Computed values

We ran LDA on tetragonal TiW4 in I4/m, No. 87 and found that its volume is 15 Å³/atom.
When monoclinic ordered Na0.5Li0.5AuF4 in C2/m, No. 12 ((001) biaxial strain, ε = +3.6%) is calculated with HSE06, the volume is 15 Å³/atom.
When tetragonal BiCCa2La in P4/mmm, No. 123 is calculated with r2SCAN+rVV10, the volume is 26 Å³/atom.
When monoclinic AlBr5Mn in C2/c, No. 15 is calculated with r2SCAN+U+rVV10, the volume is 31 Å³/atom.
When tetragonal Ca3Ga2O6 in I4/mmm, No. 139 is calculated with r2SCAN+D3(BJ)-ATM, the volume is 12 Å³/atom.
When orthorhombic GaNbSi in Cmcm, No. 63 is calculated with HSE06, the volume is 15 Å³/atom.
We ran r2SCAN+U on triclinic FeMn7O48P12 in P1, No. 1 and found that its volume is 11 Å³/atom.
When AgCuHgSnSe4 in I-4 is calculated with r2SCAN, the volume is 26 Å³/atom.
We ran PBEsol on monoclinic AgNi3Sn3 in Cm, No. 8 and found that its volume is 17 Å³/atom.
We ran PET-OMat-S (machine-learned potential) on Cu3Au-type Ir3Ti and found that its volume is 15 Å³/atom. In the lab, Ir3Ti (Pm-3m) shows a volume of 14.36 Å³/atom (diffraction).
When orthorhombic GeInLa in Cmcm, No. 63 is calculated with r2SCAN, the volume is 26 Å³/atom.
When cubic Mn2PtSn in F-43m, No. 216 is calculated with PBEsol (remark: not the ground state), the volume is 15 Å³/atom.
When tetragonal ordered In0.5Ga0.5As0.5Sb0.5 in P4mm, No. 99 is calculated with HISS+SOC, the volume is 26 Å³/atom.
When orthorhombic InPaPt2 in Amm2, No. 38 is calculated with r2SCAN, the volume is 21 Å³/atom.
When trigonal Al2As3Ga in P3m1, No. 156 ((0001) biaxial strain, ε = +2.4%) is calculated with GFN1-xTB (tight binding), the volume is 23 Å³/atom.
When tetragonal ordered In0.2Al0.8Sb in I-4, No. 82 is calculated with PET-OMAD-S (machine-learned potential), the volume is 30 Å³/atom.